When In8Ir4Sr in I4/mmm is calculated with DFT (r2SCAN), the formation energy relative to the convex hull is 84 meV per atom, the cohesion energy is 4.08 eV/atom, the electronic density of states at the Fermi level N(EF) is 0.52 per eV per atom, the bare linear specific-heat coefficient γb is 16.0 mJ/(mol K²), the crystallographic density Dx is 11.27 g/cc and the formation energy with SOC is -0.260 eV/atom.
When Co3PtFe4 in C2/m is calculated with PBEsol+DMFT, the coefficient of the T-linear term in the electronic heat capacity is 140.48 mJ/(mol K²).
When Rh3Fe6N in R-3m is calculated with DFT (r2SCAN), the formation energy relative to the convex hull is 182 meV per atom, the cohesion energy is 4.93 eV/atom, the electronic density of states at the Fermi level N(EF) is 0.68 per eV per atom, the bare linear specific-heat coefficient γb is 16.1 mJ/(mol K²) and the crystallographic density Dx is 8.94 g/cc.
When 3R-tantalum diselenide (TaSe2) is calculated with r2SCAN+rVV10, the heat capacity at constant volume (50 K) is 21.3 J/(mol K), the heat capacity at constant volume (100 K) is 48.0 J/(mol K), the heat capacity at constant volume (200 K) is 66.0 J/(mol K) and the heat capacity at constant volume (298 K) is 70.5 J/(mol K).
When Al7Mg16Ag8SbTe32 in I-42m is calculated with a learned potential, harmonic, at constant volume, without any electrons' part, on a structure that the potential relaxed and DFT didn't, the harmonic phonon heat capacity at 298 K calculated with a machine-learned potential is 1504 J/(mol K).
We ran PET-MAD, harmonic, on a structure that the potential relaxed and DFT didn't on MoSi3 in Pmma and found that its first phononic band gap edge ratio from a machine-learned interatomic potential (upper/lower, 1 when there is no gap) is 1, its zero-point vibrational energy (ZPVE) from a machine-learning interatomic potential is 54.4 meV per atom and its vibrational contribution to the entropy at T = 298 K (ML potential) is 81.2 J/(mol K).
We ran DFT (r2SCAN) on Zn2AuMg in I-4m2 and found that its formation energy relative to the convex hull is 60 meV per atom, its cohesion energy is 2.28 eV/atom, its electronic density of states at the Fermi level N(EF) is 0.22 per eV per atom, its bare linear specific-heat coefficient γb is 2.08 mJ/(mol K²), its crystallographic density Dx is 9.20 g/cc and its formation energy with SOC is -0.268 eV/atom.
When Y2Si in P-62m is calculated with DFT (r2SCAN), the formation energy relative to the convex hull is 35 meV per atom, the cohesion energy is 4.97 eV/atom, the electronic density of states at the Fermi level N(EF) is 0.35 per eV per atom, the bare linear specific-heat coefficient γb is 2.49 mJ/(mol K²) and the crystallographic density Dx is 4.48 g/cc.
When Ga2Ni3Ca in P6/mmm is calculated with r2SCAN+rVV10, quasi-harmonic to first order, at constant pressure, with the electrons' part, if any, the heat capacity at constant pressure at room temperature (r2SCAN) is 144.0 J/(mol K).
When ZnZrHf2 in P4mm is calculated with DFT (r2SCAN), the formation energy relative to the convex hull is 32 meV per atom, the cohesion energy is 5.10 eV/atom, the electronic density of states at the Fermi level N(EF) is 0.90 per eV per atom, the bare linear specific-heat coefficient γb is 8.44 mJ/(mol K²), the crystallographic density Dx is 10.4 g/cc and the formation energy with SOC is -0.133 eV/atom.
When Ti7Si in Im-3m (double counting: fixed, bands: pbesol, kelvin: 600) is calculated with PBEsol+DMFT at 600 K with a fixed double counting, the DMFT magnetic-ion character of the band-edge states (lesser of the two edge values, 0 if there is no gap or a broad band defines it) is 0.00 % and the electronic heat capacity coefficient by DMFT is 44.0 mJ/(mol K²).
We ran r2SCAN+rVV10 on RhSrBaGe in R3m and found that its formation energy relative to the convex hull is 66 meV per atom, its cohesion energy is 4.06 eV/atom, its electronic density of states at the Fermi level N(EF) is 1.00 per eV per atom, its bare linear specific-heat coefficient γb is 9.44 mJ/(mol K²) and its crystallographic density Dx is 4.81 g/cc.
We ran r2SCAN, harmonic on Li2O2 in P-6m2 and found that its ratio of the frequencies just above and just below the lowest phonon gap in r2SCAN (1 for a gapless spectrum) is 1.17, its vibrational zero-point energy at the r²SCAN level is 74.6 meV per atom and its vibrational entropy S_vib at 298 K (r2SCAN) is 61.2 J/(mol K). In the lab, Li2O2 (P63/mmc) shows a standard entropy of 56.48 J/(mol K) (298 K).
We ran DFT (r2SCAN) on Hf3Rb2OF12 in R-3m and found that its heat capacity at constant volume (50 K) is 83 J/(mol K), its heat capacity at constant volume (100 K) is 189 J/(mol K), its heat capacity at constant volume (200 K) is 320 J/(mol K), its heat capacity at constant volume (298 K) is 378 J/(mol K), its heat capacity at constant volume (600 K) is 428 J/(mol K) and its heat capacity at constant volume (1000 K) is 441 J/(mol K).
We ran PBEsol+DMFT on Sn2V in P6_222 and found that its coefficient of the T-linear term in the electronic heat capacity is 18.138 mJ/(mol K²).
When Al9Ag2La3 in Immm is calculated with DFT (r2SCAN), the formation energy relative to the convex hull is 54 meV per atom, the cohesion energy is 3.98 eV/atom, the electronic density of states at the Fermi level N(EF) is 0.41 per eV per atom, the bare linear specific-heat coefficient γb is 13.4 mJ/(mol K²) and the crystallographic density Dx is 4.92 g/cc.
When AlTi2HfB in P4/mmm is calculated with PBEsol+DMFT, the coefficient of the T-linear term in the electronic heat capacity is 7.940 mJ/(mol K²).
When wurtzite GaP in P63mc is calculated with PET-OMAD-S (machine-learned potential), the entropy at 298.15 K is 54.72 J/(mol K). When GaP (F-43m) is measured, the standard entropy is 12.28 cal/(mol K) (298 K).
When FeMn in Cmmm is calculated with PBEsol+DMFT, the coefficient of the T-linear term in the electronic heat capacity is 14.590 mJ/(mol K²).
When Cu3Au-type Ir3Ti is calculated with PBEsol+DMFT, the coefficient of the T-linear term in the electronic heat capacity is 6.224 mJ/(mol K²).
We ran DFT (r2SCAN) on Zn6CuRh2 in C2/m and found that its formation energy relative to the convex hull is 95 meV per atom, its cohesion energy is 2.88 eV/atom, its electronic density of states at the Fermi level N(EF) is 0.32 per eV per atom, its bare linear specific-heat coefficient γb is 6.93 mJ/(mol K²) and its crystallographic density Dx is 9.08 g/cc.
We ran PET-OMAD-S (machine-learned potential) on PbCaTe2 in R-3m and found that its entropy at 298.15 K is 194.88 J/(mol K).
When a (10-11)-oriented film of SnV (about 8 Å thick) is calculated with PBEsol+DMFT, the coefficient of the T-linear term in the electronic heat capacity is 5.792 mJ/(mol K²).
We ran DFT (r2SCAN) on Cu3GeO4 in Pmn21 and found that its phonon contribution to the entropy (T = 50 K) is 22.4 J/(mol K), its phonon contribution to the entropy (T = 100 K) is 67.2 J/(mol K), its phonon contribution to the entropy (T = 200 K) is 144.8 J/(mol K), its phonon contribution to the entropy (T = 298 K) is 204.8 J/(mol K), its phonon contribution to the entropy (T = 600 K) is 328.0 J/(mol K) and its phonon contribution to the entropy (T = 1000 K) is 426.4 J/(mol K).
When V5TiS6 in P-31m is calculated with PBEsol+DMFT, the coefficient of the T-linear term in the electronic heat capacity is 43.07 mJ/(mol K²).
When Sr2OTe in P4/nmm is calculated with DFT (r2SCAN), the entropy at 298.15 K is 147.44 J/(mol K).
When Au3Nd3Sb4 in I-43d is calculated with r2SCAN+rVV10, the phonon contribution to the entropy (T = 50 K) is 73 J/(mol K), the phonon contribution to the entropy (T = 100 K) is 190 J/(mol K), the phonon contribution to the entropy (T = 200 K) is 345 J/(mol K), the phonon contribution to the entropy (T = 298 K) is 441 J/(mol K), the phonon contribution to the entropy (T = 600 K) is 614 J/(mol K) and the phonon contribution to the entropy (T = 1000 K) is 740 J/(mol K).
We ran r2SCAN+rVV10 on 2H-WSe2 in P63/mmc and found that its equilibrium volume at room temperature is 20.82 Å³ per atom, its ρ(300 K) is 9.09 g/cc, its static bulk modulus is 39 GPa, its bulk modulus at 0 K is 38 GPa, its bulk modulus at room temperature is 36 GPa and its heat capacity at constant pressure (T = 300 K) is 69.6 J/(mol K). In experiments on it, the volume is 20.15 Å³/atom (diffraction), the density is 9.2 g/cm³ (hexagonal, 298 K), the bulk modulus is 72 GPa and the heat capacity is 72.6 J/(mol K) (298.15 K).
We ran r2SCAN, quasi-harmonic to first order, at constant pressure, with the electrons' part, if any on Mo2GaC MAX phase in P63/mmc and found that its heat capacity at constant pressure at room temperature (r2SCAN) is 86.8 J/(mol K).
When TiAl3 (titanium trialuminide) in Pmmm is calculated with PBEsol+DMFT, the coefficient of the T-linear term in the electronic heat capacity is 5.372 mJ/(mol K²).
We ran PBEsol+DMFT on Al7Nb2Ta4 in R3m and found that its coefficient of the T-linear term in the electronic heat capacity is 22.32 mJ/(mol K²).
When HfCuB in Cmcm is calculated with DFT (r2SCAN), the formation energy relative to the convex hull is 22 meV per atom, the cohesion energy is 6.09 eV/atom, the electronic density of states at the Fermi level N(EF) is 0.23 per eV per atom, the bare linear specific-heat coefficient γb is 1.65 mJ/(mol K²), the crystallographic density Dx is 11.31 g/cc and the formation energy with SOC is -0.605 eV/atom.